r2SCAN meta-GGA gives Na$_2$OSb$_2$Sc$_2$ (I4/mmm, #139) a colour CIELAB (L*) of 60, a colour CIELAB (a*) of 8, a colour CIELAB (b*) of -8 and a colour CIELAB (C*) of 11.

DFT (PBEsol) gives MoNi3 (Pm-3n) (remark: without LO-TO splitting) a highest zone-center phonon of 412 cm-1.

PBE+D3 predicts that Ti4O7 (P-1) has a volume of 11 Å³/atom. Measurements on Ti4O7 (P-1) find a volume of 10.60 Å³/atom (diffraction).

HSE06 hybrid DFT gives Sr3AcMn2O8 (Amm2) a sizes of the largest moments within atomic spheres (Mn) of 3.11 μB.

r2SCAN+rVV10 gives GaVO3(OH)2 (P-1) a formation energy of -1.9 eV/atom.

r2SCAN meta-GGA gives In$_6$Ir$_4$La (I$\bar{4}$2m, #121) a mean interband ε2 from 800 to 2500 nm of 36.

r2SCAN meta-GGA gives La$_4$NS$_3$ (Cmmm, #65) a plasma frequency of 3.18 eV, a rms Fermi velocity of 4.58 ×10⁵ m/s, a resistivity times mean free path of 24.0 ×10⁻¹⁶ Ω m², a lowest plasma frequency of 3.08 eV, a highest plasma frequency of 3.33 eV and a resistivity times mean free path along best axis of 21.0 ×10⁻¹⁶ Ω m².

r2SCAN meta-GGA predicts that EuO$_{12}$Sr$_3$Zr$_4$ (Pm, #6) has a magnetisation of 0.29 T.

r2SCAN+rVV10 with HSE06 band edges predicts that a Ni-for-Sr substitution in AsOSbSr$_4$ (I4mm, #107) (Wyck. 4b, frac. coords. 0 0.5 0.16) has a zero phonon line (electron capture at charge 0) of 1.24 eV, a relaxation energy (electron capture at charge 0) of 0.38 eV, a mean phonon energy (electron capture at charge 0) of 27 meV, a lower bound on the Huang Rhys factor (electron capture at charge 0) of 14.4, a classical barrier to nonradiative capture (electron capture at charge 0) of 0.48 eV and an emission peak if radiative (electron capture at charge 0) of 0.86 eV.

r2SCAN+rVV10 gives the P6$_3$/mmc BN(0001)/I4$_1$/a CaMoO$_4$(101) interface a work of separation of 0.371 J/m², a shortest distance across of 2.34 Å and an interface dipole of -0.0819 eV.

HSE06+D3 gives CsCl-type LuPd (Pm$\bar{3}$m, #221) a formation energy of -1.0 eV/atom.

r2SCAN+U gives AlBa$_2$F$_{11}$Fe$_2$ (P3$_2$, #145) a magnetisation of 0.14 T.